We ran r2SCAN+rVV10 on LaGaBr4 (C2/m) and found that its formation energy is -1.60 eV/atom.
We ran r2SCAN on Hf2CuAl3 (Cm, #8) and found that its formation energy is -0.45 eV/atom.
We ran r2SCAN on LaNiIr (Imma, #74) and found that its formation energy is -0.57 eV/atom.
When CsTlSnF6 (P312, #149) is calculated with SevenNet-l3i5 (machine-learned potential), the formation energy is -2.54 eV/atom.
We ran r2SCAN+U on MoSi2O7 (Ima2, #46) and found that its formation energy is -2.59 eV/atom.
We ran r2SCAN on TiTaBO6 (P-421m) and found that its formation energy is -2.80 eV/atom.
When Tl2MnF5 (P4/mmm, #123) is calculated with rSCAN (remark: doubtful: it includes the strain energy of another functional's geometry), the formation energy is -2.44 eV/atom.
When trigonal yttrium oxyfluoride is calculated with r2SCAN, the formation energy is -4.21 eV/atom. In the lab, it shows a formation enthalpy of -4.266 eV/atom (powder, 298 K, oxide melt drop solution calorimetry).
We ran r2SCAN+U on Ca3Ti5O12 (C2/c, #15) and found that its formation energy is -3.37 eV/atom.
When Sr5NbN5 (Pbcm, #57) is calculated with r2SCAN, the formation energy is -1.09 eV/atom.
When SrCaNi3 (P3m1, #156) is calculated with PET-OMat-S (machine-learned potential), the formation energy is -0.10 eV/atom.
We ran BEEF-vdW on Sc3AgZn3Si2 (P-62m, #189) and found that its formation energy is -0.51 eV/atom.